Simulation summary

Within DFT (r2SCAN), the lanthanum palladium aluminum germanide La2Pd4AlGe3 [No. 115] is found to have an energy above the convex hull of 31 meV per atom, an atomisation energy per atom of 4.86 eV/atom, a density of states at the Fermi level of 0.57 per eV per atom, a γ_bare of 13.5 mJ/(mol K²) and a density ρ of 8.10 g cm⁻³.

intermetallic FePd7Be8 [No. 221] was studied in r²SCAN, harmonic, where its upper edge divided by lower edge of the lowest-frequency gap in the r2SCAN phonon spectrum (set to 1 without a gap) equals 1.49, its r2SCAN zero-point vibrational energy equals 54.1 meV per atom and its vib. entropy (298 K, r2SCAN) equals 358 J/(mol K).

intermetallic PtCdSn [No. 166] was studied in DFT (r2SCAN), where its energy above the convex hull equals 0.0 meV per atom, its atomisation energy per atom equals 3.79 eV/atom, its density of states at the Fermi level equals 0.38 per eV per atom, its γ_bare equals 2.70 mJ/(mol K²), its density ρ equals 10.83 g cm⁻³ and its formation energy E_f calculated with spin–orbit coupling (SOC) equals -0.428 eV/atom.

Within r²SCAN+rVV10, Mg(H2PO4)2·2H2O [No. 14] is found to have a phonon contribution to the entropy (T = 50 K) of 17 J/(mol K), a phonon contribution to the entropy (T = 100 K) of 63 J/(mol K), a phonon contribution to the entropy (T = 200 K) of 160 J/(mol K), a phonon contribution to the entropy (T = 298 K) of 248 J/(mol K), a phonon contribution to the entropy (T = 600 K) of 468 J/(mol K) and a phonon contribution to the entropy (T = 1000 K) of 674 J/(mol K).

BaCu2S2 [Pnma] was studied in r²SCAN, harmonic, where its vib. entropy (298 K, r2SCAN) equals 184.5 J/(mol K), its r2SCAN wavenumber of the highest optical mode at Γ excluding the non-analytical term equals 295 cm⁻¹, its frequency of the leading phonon instability in r²SCAN (negative, 0 if no mode is unstable) equals 0 cm⁻¹, its lowest zone-center optical phonon frequency from r2SCAN (imaginary modes shown as negative) equals 47 cm⁻¹, its mean phonon wavenumber at the r²SCAN level equals 152 cm⁻¹ and its r2SCAN zero-point vibrational energy equals 28.2 meV per atom.

Within DFT (r2SCAN), Sr2ScAlS5 [Cmc21] is found to have a Cv(50 K) of 48.6 J/(mol K), a Cv(100 K) of 117.9 J/(mol K), a Cv(200 K) of 181.8 J/(mol K), a Cv(298 K) of 202.5 J/(mol K), a Cv(600 K) of 218.7 J/(mol K) and a Cv(1000 K) of 222.3 J/(mol K).

intermetallic VMo2 [No. 139] was studied in DFT (PBEsol), where its 298.15 K entropy equals 78.60 J/(mol K).

Within PBEsol+DMFT, intermetallic CaNiPd3Ga6 [No. 187] is found to have a Sommerfeld coefficient of 8.71 mJ/(mol K²).

Within DFT (r2SCAN), LaAlO3 (lanthanum aluminum oxide) [No. 63] is found to have a Cv(50 K) of 14.5 J/(mol K), a Cv(100 K) of 40.0 J/(mol K), a Cv(200 K) of 73.5 J/(mol K), a Cv(298 K) of 92.0 J/(mol K), a Cv(600 K) of 114.0 J/(mol K) and a Cv(1000 K) of 120.5 J/(mol K). Experimentally, La2Al2O6 (R-3c) has a heat capacity of 185.29 J/(mol K) (298 K).

Within DFT (r2SCAN), Mg2InSbN4 [No. 31] is found to have a Cv(50 K) of 20.0 J/(mol K), a Cv(100 K) of 53.6 J/(mol K), a Cv(200 K) of 111.2 J/(mol K), a Cv(298 K) of 145.6 J/(mol K), a Cv(600 K) of 182.4 J/(mol K) and a Cv(1000 K) of 192.8 J/(mol K).

intermetallic Na2PdPtIn4 [No. 38] was studied in DFT (r2SCAN), where its energy above the convex hull equals 5 meV per atom, its atomisation energy per atom equals 3.16 eV/atom, its density of states at the Fermi level equals 0.37 per eV per atom, its γ_bare equals 6.96 mJ/(mol K²), its density ρ equals 7.62 g cm⁻³ and its formation energy E_f calculated with spin–orbit coupling (SOC) equals -0.458 eV/atom.

scheelite-type dysprosium orthovanadate (DyVO4) was studied in DFT (r2SCAN), where its phonon contribution to the entropy (T = 50 K) equals 6.6 J/(mol K), its phonon contribution to the entropy (T = 100 K) equals 27.6 J/(mol K), its phonon contribution to the entropy (T = 200 K) equals 74.4 J/(mol K), its phonon contribution to the entropy (T = 298 K) equals 114.0 J/(mol K), its phonon contribution to the entropy (T = 600 K) equals 201.6 J/(mol K) and its phonon contribution to the entropy (T = 1000 K) equals 273.6 J/(mol K). Experimentally, DyVO4 (I41/amd) has a standard entropy of 148.3 J/(mol K) (298.15 K, adiabatic calorimetry).